Calculated properties

crystal; space group; theory; result; experiment
copper cadmium aluminum telluride CuCd2AlTe4; I-42m, #121; r2SCAN; "elastic constant C33 65.23 GPa; elastic constant C44 25.65 GPa; Poisson's ratio (Hill average) 0.322; longitudinal speed of sound in a polycrystal 3.631 km/s; transverse speed of sound in a polycrystal 1.860 km/s; elastic Debye temperature 197.5 K"; -
fluorite-type strontium chloride; -; r2SCANh; "elastic constant C33 74.0 GPa; elastic constant C44 10.0 GPa; elastic constant C66 10.0 GPa"; C44 = 9.72 GPa
nickel; Fm-3m, #225; r2SCAN; "elastic constant C33 311 GPa; elastic constant C44 147 GPa; elastic constant C66 147 GPa"; C44 = 118.5 GPa (single crystal, magnetically saturated)
hP12-WB2; P63/mmc; PBE+D3; "elastic constant C33 710 GPa; elastic constant C44 243 GPa; elastic constant C66 234 GPa"; -
NbAuAl intermetallic; P6_3/mmc, #194; HSE06; "elastic constant C33 261.6 GPa; elastic constant C44 79.72 GPa; Poisson's ratio (Hill average) 0.300; longitudinal speed of sound in a polycrystal 5.136 km/s; transverse speed of sound in a polycrystal 2.746 km/s; elastic Debye temperature 357.8 K"; -
MgCdZnO3; P3m1; PBEsol; "elastic constant C33 221.6 GPa; elastic constant C44 20.34 GPa; Poisson's ratio (Hill average) 0.388; longitudinal speed of sound in a polycrystal 5.489 km/s; transverse speed of sound in a polycrystal 2.346 km/s; elastic Debye temperature 333.8 K"; -
Ru3Ni2Al5 intermetallic; P4/mmm, #123; PBEsol; "elastic constant C33 331.0 GPa; elastic constant C44 118.3 GPa; Poisson's ratio (Hill average) 0.279; longitudinal speed of sound in a polycrystal 6.766 km/s; transverse speed of sound in a polycrystal 3.749 km/s; elastic Debye temperature 533.6 K"; -
La6O6S2Se; P-31m, #162; PBEsol; "elastic constant C33 167.2 GPa; elastic constant C44 63.60 GPa; Poisson's ratio (Hill average) 0.286; longitudinal speed of sound in a polycrystal 5.370 km/s; transverse speed of sound in a polycrystal 2.939 km/s; elastic Debye temperature 362.4 K"; -
Fr2K2OI2; I4/mmm; PBEsol; "elastic constant C33 18.29 GPa; elastic constant C44 0.78 GPa; Poisson's ratio (Hill average) 0.340"; -
BaCaSbH; P63mc; r2SCAN; "elastic constant C33 32.00 GPa; elastic constant C44 19.52 GPa; Poisson's ratio (Hill average) 0.279; longitudinal speed of sound in a polycrystal 3.530 km/s; transverse speed of sound in a polycrystal 1.955 km/s; elastic Debye temperature 202.3 K"; -
cubic zirconium tungstate; P2_13, #198; BEEF-vdW; "elastic constant C33 132 GPa; elastic constant C44 27.8 GPa; elastic constant C66 27.8 GPa"; C44 = 29.4 GPa (0 K, resonant ultrasound)